formula & symmetry & case & lab value & functional & remark & calculated energy band gap [eV] \\
\hline
trigonal HfPt2S2Se4 & P3m1, trigonal & biaxially strained by -2.4% in the (0001) plane, cell otherwise fixed & - & sX-LDA & - & 0.29 \\
orthorhombic Ba2CaO3 & Immm, orthorhombic & in the Ba2SrO3 lattice & - & WC & - & 2.11 \\
tetragonal Ba2Ag3Zn4In & P-4m2, tetragonal & - & - & r²SCAN & - & 0.00 \\
monoclinic TiV6Mn2 & C2/m, monoclinic & - & - & r²SCAN & - & 0.00 \\
tetragonal SrNiRuGe2 & I-4m2, tetragonal & under biaxial strain of -3% in the (001) plane & - & HSE06 & - & 0.00 \\
trigonal Ba9Sr4Ca2 & P-3m1, trigonal & - & - & r²SCAN & - & 0.00 \\
hexagonal Ni3TiTe5 & P6_3mc, hexagonal & - & - & r2SCAN+rVV10 & - & 0.00 \\
monoclinic Sr2Ti6O13 & C2/m, monoclinic & - & - & HSE06 & - & 1.39 \\
Sr3Al2O6 & R-3c & - & Sr3Al2O6 (Pa-3): band gap 6.3 eV & HSE06 & - & 5.07 \\
monoclinic Ca2Cu2US5 & C2/m, monoclinic & - & - & HSE06 & - & 1.64 \\
tetragonal Nb3Au & P4/nmm, tetragonal & in the Nb3Cu lattice & unstrained Nb3Au (A15, Pm-3n): band gap 0 eV (a metal, no gap) & HSE12 & - & 0.00 \\
rhombohedral FeCrO3 & R-3, rhombohedral & - & FeCrO3 (alloy, R-3c): band gap 1.67 eV (diffuse reflectance at room temperature) & r²SCAN & - & 0.88 \\
HfPo & P4/nmm & - & - & r2SCAN+D4 & - & 0.00 \\
rhombohedral Al2SnI6 & R3, rhombohedral & in the Ga2SnI6 lattice & - & r²SCAN & - & 2.32 \\
tetragonal ordered Si2.5Ge0.5C2 & I-4m2, tetragonal & - & - & r2SCAN+rVV10 & - & 0.00 \\
monoclinic Fe2Pt2Pd5 & C2/m, monoclinic & (010) surface, d_slab = 5.7 Å & - & HISS & - & 0.00 \\
monoclinic La2Pt6As & C2/m, monoclinic & - & - & r²SCAN & - & 0.00 \\
ZrPtSSe3 & Pm & - & - & optB86b-vdW & - & 0.36 \\
FePt2 & - & (10-10) thin film, approximately 15 Å thick, with Mn on the outermost Fe sites & - & PBEsol & - & 0.00 \\
tetragonal Cd2PoSe & P-4m2, tetragonal & - & - & HSE06 & - & 0.52 \\
cubic double perovskite Sr2AlTaO6 & - & - & - & revTPSS & - & 3.65 \\
tetragonal LaCoZn6 & P4/mmm, tetragonal & - & - & HSE03 & not the ground state & 0.00 \\
hexagonal La3BeTiTe3S4 & P6_3, hexagonal & - & - & HSE06 & - & 1.41 \\
BeTe & F-43m & - & band gap 2.8 eV & r2SCANh & - & 2.83 \\
monoclinic Ga2BP3 & Cm, monoclinic & (010) surface, d_slab = 5.4 Å & - & HSE06 & - & 0.00 \\
tetragonal ScZrTaO6 & P4_2nm, tetragonal & under biaxial strain of +1.2% in the (001) plane & - & B1WC & - & 4.69 \\
In2Te5(II) & - & two-dimensional structure, 1-layer & - & HSE12 & - & 1.96 \\
W2InGaO8 & Imm2 & at 1.5 GPa & - & HSE06 & - & 0.00 \\
rhombohedral TlAgO2 & R-3m, rhombohedral & - & - & HSE06 & - & 0.26 \\
trigonal silver dicyanamide (AgC2N3) & - & sheared by +6.75% between the [0001] and [11-20] axes & - & HISS & - & 4.92 \\
rhombohedral Sb2(SO4)3 & R-3c, rhombohedral & - & - & HSE06 & - & 5.07 \\
triclinic AlSeCl7 & P1, triclinic & at 8 gigapascals & - & HSE06+D3(BJ) & - & 3.93 \\